rubidium cobalt fluoride (No. 221) was studied in r2SCAN+rVV10, with PBEsol+U's ε∞, where its total (electronic + ionic) dielectric constant equals 6.3. Experiment gives it a static permittivity of 6.32 (infrared reflectivity fit).
Within LDA, Lu6As2PSb3 (No. 12) (remark: doubtful: it includes the strain energy of another functional's geometry) is found to have an E_f of -1.26 eV/atom.
Within r2SCAN with HSE06's shift, amorphous Sn38Ga32In30 oxide (remark: a learned potential made the glass) is found to have a refractive index (633 nm) of 2.034.
Within GW (G0W0 from r2SCAN), cobalt blue (CoAl2O4) is found to have a calculated E_gap of 5.03 eV. Experiment gives CoAl2O4 (Fd-3m) a band gap of 3.9 eV (powder, nanostructure, diffuse reflectance).
Within r2SCAN+rVV10, BaNiScTe3 (No. 12) is found to have a density of states at the Fermi energy including spin-orbit interaction of 0.31 per eV per atom.
the P4/mcc NbTe4(100)/Pbcn V2C(111) interface was studied in r2SCAN+rVV10, where its work of separation equals 2.27 J m-2, its shortest interatomic distance across the interface equals 2.54 Å and its contact potential difference Φ(NbTe4) − Φ(V2C) equals 1.05 eV.
Within GGA-PBEsol, CoNi (Pnma) is found to have a shear elastic modulus of 109 GPa and an E of 284 GPa. As measured, CoNi (fcc, Fm-3m) has a shear modulus of 69.6 GPa and a Young's modulus of 183.4 GPa (tensile test).
Within r²SCAN, antifluorite lithium oxide is found to have a cell volume per atom of 8.0 Å^3/atom. In experiments on it, the volume is 8.19 Å³/atom (diffraction).
TiCoPtGa (F-43m) was studied in r²SCAN, where its elastic stiffness constant C11 equals 236 GPa, its elastic stiffness constant C12 equals 167 GPa and its elastic stiffness constant C44 equals 119 GPa.
Electrons in Ca3SiO (Imma) was studied in r2SCAN with spin–orbit coupling (remark: The undoped crystal's own electrons and holes change the coefficient by 10 μV/K or more up to 10¹⁸ per cm³ at 600 K and up to 10¹⁹ at 900 K, and the second set's often at heavier doping and lower temperature too. Those values, of which some even have their sign reversed, hang on the gap, and on giving electrons and holes the same relaxation time. r2SCAN usually makes a gap too narrow. HSE06 gives these bands a gap of 0.58 eV), where its maximum PF/τ at room temperature equals 4.7 ×10¹⁰ W/(m K² s), its maximum PF/τ at 600 K equals 12 ×10¹⁰ W/(m K² s) and its maximum PF/τ at 900 K equals 21 ×10¹⁰ W/(m K² s).
Within r²SCAN, CuTaS2 (No. 194) is found to have an ω_p of 0.38 eV, an rms Fermi velocity ⟨v_F²⟩^(1/2) of 2.01 ×10⁵ m/s, an electrical resistivity times electron MFP of 752 ×10⁻¹⁶ Ω m², a lowest plasma frequency ω_p of 0.35 eV, a largest principal plasma frequency of 0.39 eV and a resistivity scaling figure of merit ρλ for the best axis of 666 ×10⁻¹⁶ Ω m².
Al substituting for Y in cubic yttria (No. 206) (Wyckoff position 8a (0, 0, 0)) was studied in r2SCAN with HSE06 band edges (remark: further charges may be stable), where its zero-phonon line (ZPL) for electron capture at q = +1 equals 4.58 eV, its lattice relaxation energy for electron capture by the +1 charge state equals 1.35 eV, its mean phonon energy of the q → q − 1 electron-capture transition with q = +1 equals 57 meV, its lower bound on the Huang–Rhys factor S for electron capture in charge state +1 equals 23.7, its classical electron capture barrier for charge state +1 equals 1.92 eV and its peak emission energy E_em for electron capture at charge +1 (if radiative) equals 3.22 eV.
A neutral Zn vacancy (site 1 of 6) in Zn6SeTe5 (No. 6) (24-atom host supercell, chemical potentials taken from the elemental phases) was studied in PET-OMAD-S+D3(BJ) (machine-learned potential), where its defect formation energy equals 2.19 eV.
Within r2SCAN+rVV10, the R-3m KNdTe2(10-11)/F-43m InP(110) interface is found to have a work of separation of 0.37 J m-2, a shortest interatomic distance across the interface of 2.87 Å and a potential step due to the interface dipole of -1.01 eV.
Ba6Mg11F34 (No. 2) was studied in r²SCAN, where its 1D u_rms(Ba) at 0 K equals 0.039 Å, its 1D u_rms(Mg) at 0 K equals 0.050 Å and its 1D u_rms(F) at 0 K equals 0.063 Å.
Within r²SCAN, ScCu6Al (Pm-3) is found to have a R(450 nm) of 53 %, a R(550 nm) of 58 %, a R(633 nm) of 57 % and a R(650 nm) of 57 %.
Within r²SCAN, Sc5BTe4 (No. 87) is found to have an ω_p of 2.12 eV, an rms Fermi velocity ⟨v_F²⟩^(1/2) of 3.63 ×10⁵ m/s, an electrical resistivity times electron MFP of 44.0 ×10⁻¹⁶ Ω m², a lowest plasma frequency ω_p of 1.31 eV, a largest principal plasma frequency of 3.18 eV and a resistivity scaling figure of merit ρλ for the best axis of 21.8 ×10⁻¹⁶ Ω m².
Cd4Te2SeS (No. 121) was studied in r2SCAN+rVV10 and r2SCAN, where its elastic stiffness constant C11 equals 61.5 GPa, its elastic stiffness constant C12 equals 44.8 GPa, its elastic stiffness constant C13 equals 44.1 GPa, its elastic stiffness constant C33 equals 58.9 GPa, its elastic stiffness constant C44 equals 19.3 GPa and its elastic stiffness constant C66 equals 21.5 GPa.
Within r2SCAN+rVV10, amorphous Si0.77Y0.18Ca0.05O0.873N0.658 (remark: a learned potential made the glass; this method failed its lab check; its conductivities tend to be low) is found to have a κ_AF at room temperature of 0.875 W/(m K) and a thermal diffusivity (300 K) of 0.443 mm²/s.
Tb5Sb3 (No. 193) was studied in r2SCAN+rVV10, where its maximum atomic-sphere spin moment excluding 4f moments equals 0.18 Bohr magnetons.
Within r2SCAN+rVV10, Ag3TeI (No. 146) is found to have a m_e* of 0.30 m_0.
Within r²SCAN, Sc4AsSe4 (I4/m) is found to have a band center ε_4p − E_F of occupied Se states of -4.29 eV.
Within Boltzmann equation in r2SCAN, scandium aluminate (No. 185) is found to have a Wigner coherence term as a fraction of the total lattice thermal conductivity at room temperature (r2SCAN, Boltzmann transport) of 5.60 %, a r2SCAN Boltzmann-transport lattice thermal conductivity anisotropy (highest/lowest direction) at room temperature of 1.05, a lattice thermal conductivity along the least conductive direction at room temperature (BTE, r2SCAN) of 17.23 W/(m K), a r2SCAN BTE mode-averaged phonon linewidth normalized by frequency at room temperature of 1.22 % and an average lattice thermal conductivity at room temperature from the Boltzmann transport equation with r2SCAN of 17.50 W/(m K).
stannite Cu2BeSnS4 was studied in a fit to the RPA's screening (on r2SCAN's bands), where its screening parameter μ equals 1.28 Å⁻¹.
Within r²SCAN, Mg2InTaN4 (No. 121) (remark: signs depend on the cell's orientation) is found to have a piezoelectric stress constant (e14) of -0.34 C/m² and a piezoelectric stress constant (e36) of -0.42 C/m².
Si2CGe (No. 26) (-1.5% (100) biaxial strain) was studied in GFN1-xTB (tight binding), where its cell volume per atom equals 15.9 Å^3/atom.
Within r²SCAN, La6ZnGa (No. 139) is found to have a ρλ product along the least favorable axis of 74.9 ×10⁻¹⁶ Ω m².
Within r2SCAN with HSE06 band edges, an interstitial H atom in monoclinic magnesium tungstate (remark: further charges may be stable) is found to have a free-to-bound emission linewidth at room temperature (hole capture in charge state 0) of 0.68 eV.
Mobile holes (h⁺) in Rb5SiO4(OH) (No. 12) was studied in HSE06 with spin–orbit coupling (remark: The holes are so heavy that they may hop rather than move in bands, which the calculation assumes), where its thermoelectric power (TEP) at room temperature with doping of 1e+18 per cubic centimetre equals 765 uV/K, its thermoelectric power (TEP) at room temperature with doping of 1e+19 per cubic centimetre equals 567 uV/K, its thermoelectric power (TEP) at room temperature with doping of 1e+20 per cubic centimetre equals 368 uV/K and its thermoelectric power (TEP) at room temperature with doping of 1e+21 per cubic centimetre equals 169 uV/K.
Within r²SCAN, Sr4ZrN4 (No. 2) (for T = 300 K) is found to have a frequency at 50% cumulative lattice thermal conductivity of 43 cm⁻¹ and a frequency at 90% cumulative lattice thermal conductivity of 146 cm⁻¹.
LiCd2InSe4 (No. 31) was studied in r²SCAN (remark: no self-trapped carrier was found), where its self-trapping energy of the hole polaron equals 0.00 eV.
Within r²SCAN, BaRh2Cu (No. 166) is found to have a R(450 nm) of 57 %, a R(550 nm) of 57 %, a R(633 nm) of 51 % and a R(650 nm) of 51 %.